At the r²SCAN+rVV10 shifted to the HSE06 gap level, C$_{14}$H$_{24}$Cl$_{2}$N$_{4}$O$_{10}$ (No. 2) shows a refractive index at long wavelengths of 1.66, an electronic permittivity of 2.76, a refractive index at 589 nm of 1.69, a birefringence at long wavelengths of 0.183, a birefringence at 589 nm of 0.202 and a Abbe number of 36.

According to r2SCAN, KCaIrH6 (F-43m) has a theoretical least direct gap with spin-orbit coupling of 3.33 eV.

According to HSE06, AlTlZnSe$_{2}$STe (No. 1) has a formation energy of -0.64 eV/atom.

At the PBEsol level, NiHfTi$_{2}$ (No. 123) shows a resistivity at 300 K of 41.4 μΩ cm.

At the r²SCAN+rVV10 level, a zinc-blende ZnTe (111)B/cubic Li$_{2}$Se (111) stack, coincidence cell 3 shows a work of separation of 0.677 J/m², a shortest distance across of 2.34 Å and an interface dipole of 1.48 eV.

According to r2SCAN, RbTe$_{2}$O$_{6}$ (No. 227) has an interband ε2 (3 eV) of 0.11 and an interband ε2 (5 eV) of 2.0.

According to PET-OMat-S+D3(BJ) (machine-learned potential), Cd2Sn2PAs3 (C2) (remark: without LO-TO splitting) has a highest zone-center phonon of 321 cm-1.

According to r2SCAN, NbScBC (No. 63) has a magnetic moment of 0.00 μB/atom.

At the HSE06 level, a film with its surfaces parallel to the (110) planes of CoIr$_{2}$Ge$_{4}$ (roughly 10 angstroms thick, using the ordered phase's crystallographic axes, outermost germanium atoms replaced by aluminum) shows a density of states within about 0.2 eV of the Fermi level of 0.378 states/eV per atom.

According to r²SCAN with HSE06's shift, a-Si-C-N (34 at.% C and 24 at.% N, balance Si, density 2.856 g/cm³) (remark: a learned potential made the glass; this method failed a lab check: refractive index) has a refractive index at 633 nm of 2.507.

At the r2SCAN level, Pt2Au (P-3m1) shows a formation energy of 0.04 eV/atom.

According to HSE06, Ag$_{5}$CsF$_{8}$ (No. 12) has a sizes of the largest moments within atomic spheres (Ag) of 0.42 μB and a sizes of the largest moments within atomic spheres (F) of 0.13 μB.

According to r2SCAN, Mo$_{2}$Ag$_{6}$O$_{7}$F$_{3}$Cl (No. 156) has a lattice constant a of 7.443 Å and a lattice constant c of 5.909 Å. When it is measured, a = 7.449, c = 5.919 Å (diffraction).

At the r2SCAN level, Ba3Ta5O15 (P4/mbm) shows a theoretical band gap with spin-orbit coupling of 0.00 eV.

At the HSE06 level, CrYSeO$_{6}$ (No. 163) shows a theoretical least direct gap of 3.91 eV.

According to r2SCAN, Ru$_{2}$HoP$_{2}$ (No. 139) has a formation energy of -1.14 eV/atom.

At the r²SCAN + spin-orbit coupling level, LuO(OH) (P21/m) shows a valence spin splitting of 0.00 meV, a valence spin splitting coefficient α of 0.00 eV Å, a conduction spin splitting of 0.00 meV and a conduction spin splitting coefficient α of 0.00 eV Å.

At the r2SCAN level, SiO$_{2}$ (No. 217) (remark: signs depend on the cell's orientation) shows a piezoelectric stress coefficient (e14) of 0.10 C/m².

According to r2SCAN, AlTi$_{3}$Mg$_{2}$B$_{12}$ (No. 191) has a bulk modulus of 206 GPa.

At the r²SCAN+rVV10 level, CrRbP$_{2}$Se$_{3}$S$_{4}$ (No. 5) shows a bulk over shear modulus of 1.88, a longitudinal sound speed of 3.43 km/s, a transverse sound speed of 1.91 km/s, a mean sound speed of 2.13 km/s, a Debye temperature of 215 K and a minimum lattice thermal conductivity of 0.46 W/(m K).

At the r²SCAN+rVV10 shifted to the HSE06 gap level, Sr3AsN (Pnma) shows a refractive index at 589 nm (along a) of 2.93, a refractive index at 589 nm (along b) of 2.92 and a refractive index at 589 nm (along c) of 2.87.

According to r²SCAN+U, ZrMn$_{3}$Ba$_{4}$O$_{12}$ (No. 166) has a highest phonon frequency of 791 cm-1, a mean phonon frequency of 329 cm-1, a Debye temperature of the mean phonon frequency of 632 K, a widest phonon gap of 26 cm-1, a zero point energy of 61.2 meV/atom and an isochoric specific heat at 298 K of 0.395 J/(g K).

At the r2SCAN level, Al$_{5}$CuCo$_{4}$ (No. 123) shows a magnetic moment of 0.00 μB/atom.

According to HSE06, Cd$_{2}$TeSe (No. 160) has a theoretical least direct gap of 1.06 eV and a theoretical band gap with spin-orbit coupling of 0.77 eV.

According to r²SCAN+rVV10, Pu$_{2}$I$_{3}$F (No. 12) has a nearest neighbours (Pu–F) of 2.39 Å and a nearest neighbours (Pu–I) of 3.19 Å.

At the r2SCAN level, Ti$_{5}$CaO$_{11}$ (No. 62) shows a percent change of axes for 1 percent of volume (a) of 0.31, a percent change of axes for 1 percent of volume (b) of 0.39 and a percent change of axes for 1 percent of volume (c) of 0.30.

According to r²SCAN+rVV10, ZnGdCsTe$_{3}$ (No. 63) (at 300 kelvin) has a lattice thermal conductivity (a) of 1.7 W/(m K), a lattice thermal conductivity (b) of 0.44 W/(m K) and a lattice thermal conductivity (c) of 1.0 W/(m K).

According to HSE06, as a correction to r²SCAN, the (01$\bar{1}$2) surface of AlAgF$_{6}$ (No. 148) (atoms: as cut) has a surface ionisation energy by HSE06 of 11.71 eV and a surface electron affinity by HSE06 of 8.83 eV.

According to r2SCAN, Ir$_{3}$Si$_{2}$ (No. 164) has an elastic constant (C11) of 445 GPa, an elastic constant (C12) of 198 GPa, an elastic constant (C13) of 211 GPa, an elastic constant (C33) of 296 GPa, an elastic constant (C44) of 150 GPa and an elastic constant (C14) of -38.0 GPa.

At the r²SCAN+D3(BJ)-ATM level, an arsenic dopant on a sulfur site (As$_{\mathrm{S}}$) (site 2 of 2) in Ag$_{2}$Rb$_{2}$GeS$_{4}$ (No. 15) (1 out of 16) shows a net spin moment of the cell of 1 μB and a largest spin moment on one atom of 0.317 μB.

According to r²SCAN with HSE06 band edges, Zr$_{3}$W in contact with a-SiO$_{2}$ (remark: a learned potential made the glass; doubtful) has a hole barrier of 5.65 eV.

According to r²SCAN+U, Fe$_{4}$Sr$_{2}$Ba$_{2}$O$_{11}$ (No. 65) (remark: metallic, and in good metals electrons carry most of the heat) has a bulk over shear modulus of 1.66, a longitudinal sound speed of 6.54 km/s, a transverse sound speed of 3.78 km/s, a mean sound speed of 4.20 km/s, a Debye temperature of 535 K and a minimum lattice thermal conductivity of 1.4 W/(m K).